{"compound": "SrPd2As2", "space_group": "No. 139", "method": "DFT-r2SCAN", "superconducting gap Δ [meV]": 0.23, "spread in the pairing gap Δ [%]": 79, "London magnetic penetration depth [nm]": 52, "coherence length ξ [nm]": 400, "electronic heat capacity coefficient renormalised by electron-phonon coupling [mJ/(K² mol of formula units)]": 7.0, "spin-summed Fermi-level DOS [per eV per atom]": 0.36, "experimental value": "Sommerfeld coefficient = 6.45 mJ/(mol K²) (at low temperatures, from the normal-state heat capacity, on a single crystal)"}
{"compound": "AuGa2", "space_group": "No. 225", "method": "DFT-r2SCAN", "superconducting gap Δ [meV]": 0.17, "spread in the pairing gap Δ [%]": 34, "London magnetic penetration depth [nm]": 32, "coherence length ξ [nm]": 950, "electronic heat capacity coefficient renormalised by electron-phonon coupling [mJ/(K² mol of formula units)]": 3.2, "spin-summed Fermi-level DOS [per eV per atom]": 0.29, "experimental value": "Sommerfeld coefficient = 2.7 mJ/(mol K²) (CaF2 type, low-temperature calorimetry)"}
{"compound": "Os", "space_group": "No. 194", "method": "DFT-r2SCAN", "superconducting gap Δ [meV]": 0.11, "London magnetic penetration depth [nm]": 27, "coherence length ξ [nm]": 1100, "electronic heat capacity coefficient renormalised by electron-phonon coupling [mJ/(K² mol of formula units)]": 1.9, "spin-summed Fermi-level DOS [per eV per atom]": 0.57, "Drude plasma energy [eV]": 8.6, "experimental value": "Sommerfeld coefficient = 2.4 mJ/(mol K²) (hex)"}
{"compound": "antiperovskite SrPt3P", "method": "PBEsol + SOC", "superconducting gap Δ [meV]": 1.2, "spread in the pairing gap Δ [%]": 81, "London magnetic penetration depth [nm]": 86, "coherence length ξ [nm]": 32, "electronic heat capacity coefficient renormalised by electron-phonon coupling [mJ/(K² mol of formula units)]": 12, "spin-summed Fermi-level DOS [per eV per atom]": 0.45, "experimental value": "Sommerfeld coefficient = 12.7 mJ/(mol K²) (polycrystal, specific heat)"}
{"compound": "LaPtIn", "space_group": "P-62m", "method": "DFT-r2SCAN", "superconducting gap Δ [meV]": 0.23, "spread in the pairing gap Δ [%]": 21, "London magnetic penetration depth [nm]": 77, "coherence length ξ [nm]": 200, "electronic heat capacity coefficient renormalised by electron-phonon coupling [mJ/(K² mol of formula units)]": 8.9, "spin-summed Fermi-level DOS [per eV per atom]": 0.79, "experimental value": "Sommerfeld coefficient = 7.35 mJ/(mol K²) (at a low temperature, from the heat capacity, on a polycrystal)"}
{"compound": "filled skutterudite SrPt4Ge12", "method": "DFT-r2SCAN", "superconducting gap Δ [meV]": 1.3, "spread in the pairing gap Δ [%]": 18, "London magnetic penetration depth [nm]": 80, "coherence length ξ [nm]": 32, "electronic heat capacity coefficient renormalised by electron-phonon coupling [mJ/(K² mol of formula units)]": 42, "spin-summed Fermi-level DOS [per eV per atom]": 0.51, "experimental value": "Sommerfeld coefficient = 41 mJ/(mol K²) (filled skutterudite, specific heat)"}
{"compound": "SrAuSi3", "space_group": "No. 107", "method": "PBEsol + SOC", "superconducting gap Δ [meV]": 0.083, "London magnetic penetration depth [nm]": 48, "coherence length ξ [nm]": 1500, "electronic heat capacity coefficient renormalised by electron-phonon coupling [mJ/(K² mol of formula units)]": 4.3, "spin-summed Fermi-level DOS [per eV per atom]": 0.26, "Drude plasma energy [eV]": 4.9, "experimental value": "Sommerfeld coefficient = 6 mJ/(mol K²) (BaNiSn3 type, polycrystal, specific heat)"}
{"compound": "Nb2InC MAX phase", "space_group": "No. 194", "method": "DFT-r2SCAN", "superconducting gap Δ [meV]": 0.050, "London magnetic penetration depth [nm]": 55, "coherence length ξ [nm]": 1500, "electronic heat capacity coefficient renormalised by electron-phonon coupling [mJ/(K² mol of formula units)]": 5.7, "spin-summed Fermi-level DOS [per eV per atom]": 0.43, "Drude plasma energy [eV]": 4.2, "experimental value": "Sommerfeld coefficient = 12.6 mJ/(mol K²) (polycrystal, low-temperature heat capacity)"}
{"compound": "Nb", "space_group": "No. 66", "method": "DFT-r2SCAN", "superconducting gap Δ [meV]": 1.0, "spread in the pairing gap Δ [%]": 33, "London magnetic penetration depth [nm]": 51, "coherence length ξ [nm]": 50, "electronic heat capacity coefficient renormalised by electron-phonon coupling [mJ/(K² mol of formula units)]": 4.3, "spin-summed Fermi-level DOS [per eV per atom]": 0.97, "experimental value": "Nb (bcc, Im-3m): Sommerfeld coefficient = 7.79 mJ/(mol K²)"}
{"compound": "beta-MoB2", "space_group": "R-3m", "method": "DFT-r2SCAN", "superconducting gap Δ [meV]": 0.098, "London magnetic penetration depth [nm]": 37, "coherence length ξ [nm]": 1000, "electronic heat capacity coefficient renormalised by electron-phonon coupling [mJ/(K² mol of formula units)]": 3.0, "spin-summed Fermi-level DOS [per eV per atom]": 0.30, "Drude plasma energy [eV]": 6.3, "experimental value": "MoB2 (phase not stated): Sommerfeld coefficient = 3.39 mJ/(mol K²)"}
{"compound": "hcp Re", "space_group": "P63/mmc", "method": "PBEsol + SOC", "superconducting gap Δ [meV]": 0.25, "spread in the pairing gap Δ [%]": 38, "London magnetic penetration depth [nm]": 38, "coherence length ξ [nm]": 330, "electronic heat capacity coefficient renormalised by electron-phonon coupling [mJ/(K² mol of formula units)]": 2.3, "spin-summed Fermi-level DOS [per eV per atom]": 0.65, "experimental value": "Sommerfeld coefficient = 2.3 mJ/(mol K²) (hex)"}